Calculated properties

* Ba4Mg3Ga [P4/mmm]: DFT (r2SCAN) colour CIELAB (L*) 79, colour CIELAB (a*) -1, colour CIELAB (b*) 2, colour CIELAB (C*) 2
* Mg4CdHgZn2Se8 [Pm]: DFT (r2SCAN) mean electron effective mass 0.15 m_e
* Nb0.25Mo0.75 [Im-3m], randomly mixed alloy: DFT (r2SCAN) mixing energy -74.1 meV/atom, interaction parameter -0.395 eV per shared site, density 9.78 g/cm³, volume above Vegard's law -0.4 %
* Hf2Au3 intermetallic [P4/nmm]: DFT (r2SCAN) density of states within about 0.2 eV of the Fermi level 0.302 states/eV per atom
* BaMg2As2 (0001)/Si (111): r2SCAN+rVV10 with HSE06 band edges valence offset (film less substrate) -0.162 eV, conduction offset (film less substrate) 0.296 eV
* GeF2 [Pnma], (211) surface plane, a half layer of F termination above F, a half layer of Ge, a half layer of F and F: r2SCAN+rVV10 filled surface states above valence top 0.44 eV, mean tensile surface stress averaged over directions 0.0 N/m
* Fe2InPb [Imm2]: PET-OMat-S (machine-learned potential) shear modulus (Hill average) 35.34 GPa, Young's modulus (Hill average) 91.11 GPa, highest zone-centre vibration of the computed cell 232.2 cm⁻¹, energy of mixing from FeIn and FePb in the P6/mmm structure -21.36 meV/atom, Poisson's ratio (Hill average) 0.289, longitudinal speed of sound in a polycrystal 3.536 km/s
* NbCoNiZn intermetallic [F-43m]: r2SCAN+SOC orbital moments (spins along a, Nb) 0.003 μB, orbital moments (spins along a, Co) 0.045 μB, orbital moments (spins along a, Ni) 0.029 μB
* barium calcium zinc phosphide BaCaZnP2 [Cmc2_1]: HSE06+SOC undoped conductivity over relaxation time (a, 600 K) 8.7e-05 ×10¹⁸ per Ω m s, undoped conductivity over relaxation time (a, 900 K) 0.0078 ×10¹⁸ per Ω m s, undoped conductivity over relaxation time (b, 600 K) 1.6e-05 ×10¹⁸ per Ω m s, undoped conductivity over relaxation time (b, 900 K) 0.0014 ×10¹⁸ per Ω m s, undoped conductivity over relaxation time (c, 600 K) 5.2e-05 ×10¹⁸ per Ω m s, undoped conductivity over relaxation time (c, 900 K) 0.0043 ×10¹⁸ per Ω m s
* ytterbium americium niobium oxide Yb2AmNbO6 [Pc]: DFT (r2SCAN) nearest neighbours (Nb–O) 2.00 Å, nearest neighbours (Yb–O) 2.24 Å, nearest neighbours (Am–O) 2.39 Å
* LaCuAsP [Imm2]: DFT (r2SCAN) interband ε2 (0.5 eV) 20, interband ε2 (0.75 eV) 11, interband ε2 (1 eV) 8.5, interband ε2 (1.25 eV) 8.3, interband ε2 (1.5 eV) 9.2, interband ε2 (2 eV) 13
* manganese oxide Mn5O8 [C2/m]: r2SCAN+U volume 11.9 Å³/atom; vs measured: volume = 10.42 Å³/atom (diffraction)
* cobalt gold silicide Co2AuSi4 [R-3m], silicon-site arsenic (10-fold site), 1 in every 16 substituted: DFT (PBEsol) substitution energy 0.76 eV
* Ru3Rh2Ag intermetallic [P3m1]: DFT (PBEsol) theoretical band gap 0.00 eV
* Hf2CuAl intermetallic [P4/mmm]: DFT (r2SCAN) mean Bader charge (Hf) 0.90 e, mean Bader charge (Cu) -1.11 e, mean Bader charge (Al) -0.68 e
* Sr2Au3Al6 intermetallic [P31m], strontium-site calcium, 1 in every 6 substituted: DFT (r2SCAN) density of states within about 0.4 eV of the Fermi level 0.381 states/eV per atom
* NbP (001)/Ga2AsP (100) [zincblende (110)]: r2SCAN+rVV10 shortest distance across 2.51 Å
* C18H16N2S4 [P2_1/c]: r2SCAN+rVV10 field gradient Vzz (N) -7.30 ×10²¹ V/m², field gradient's asymmetry (N) 0.27, quadrupole coupling size (N) 3.61 MHz, highest NQR line (N) 2.95 MHz
* lead selenide PbSe [R-3m]: rev-vdW-DF2 barrier to sliding, at the harder gap if there are two 4.89 meV/Å²
* VNi [Amm2]: DFT (PBEsol) formation energy -0.13 eV/atom
* TiSnPtS6 [Cm], sheet, 1 layer: HSEsol theoretical smallest direct gap 1.715 eV
* PtCuZn intermetallic [I4mm]: DFT (r2SCAN) volume 13.3 Å³/atom
* lanthanum zinc silicide LaZnSi [P-6m2]: DFT (r2SCAN) bulk modulus 81 GPa
* TaRhCu intermetallic [I4mm]: DFT (r2SCAN) theoretical band gap 0.00 eV